First-principles data

Formula, Space group, Case, Functional, Remark, Result, expt.
orthorhombic Rb₃AgGe₄, #59, -, DFT (r2SCAN), -, distance to the next valence band 0.00 eV, -
monoclinic OsSbSe, #14, "O at the Se position, growth conditions giving the lowest defect formation energy", r²SCAN with HSE06 band edges, further charges may be stable, formation energy with Fermi level in mid gap 2.70 eV, -
orthorhombic barium lanthanum indate, #29, -, DFT (r2SCAN), -, electron effective mass 0.50 electron masses, -
monoclinic silicon diselenide, #14, -, r²SCAN+D4, without LO-TO splitting, highest zone-center phonon 496 cm⁻¹, "SiSe2 (bulk chain structure of edge-sharing tetrahedra, Ibam): highest zone-centre phonon = 515 cm⁻¹ (Raman)"
tetragonal La₂Cu₄GaSn₃, #115, -, DFT (r2SCAN), -, absorption of a small sphere in water (400 to 700 nm) 17 μm²/μm³; absorption of a small sphere in water (700 to 1350 nm) 7.5 μm²/μm³, -
orthorhombic InRh₃O₆, #65, -, DFT (r2SCAN), -, states at the Fermi level per eV per atom of its element (In 5s) 0.017; states at the Fermi level per eV per atom of its element (In 5p) 0.064; states at the Fermi level per eV per atom of its element (Rh 4d) 1.04; states at the Fermi level per eV per atom of its element (O 2p) 0.22, -
rhombohedral Y₃MgAu₄, #166, -, DFT (r2SCAN), -, field gradient Vzz (Mg) 0.35 ×10²¹ V/m²; field gradient's asymmetry (Mg) 0.00; quadrupole coupling size (Mg) 1.67 MHz; highest NQR line (Mg) 0.501 MHz, -
cubic Fr₂TlAlF₆, #225, -, PET-MAD-S 1.6 (machine-learned potential), -, formation energy -3.20 eV per atom, -
monoclinic Ba₂MnB₂O₆, #12, FM state, DFT (PBEsol), -, electron effective mass 2.08 electron masses, -
monoclinic B₃AlP₃Sb, #8, -, DFT (PBEsol), -, transverse speed of sound in a polycrystal 4.882 km/s; elastic Debye temperature 649.6 K, -
orthorhombic YSc₅Pd₆, #65, -, DFT (r2SCAN), -, states at the Fermi level 0.61 per eV per atom, -
hexagonal Hf₂ZnN, #194, -, DFT (r2SCAN), -, density 11.67 g/cm³; energy above competing phases 96 meV/atom; cohesive energy 5.79 eV/atom; states at Fermi level 0.37 per eV per atom, -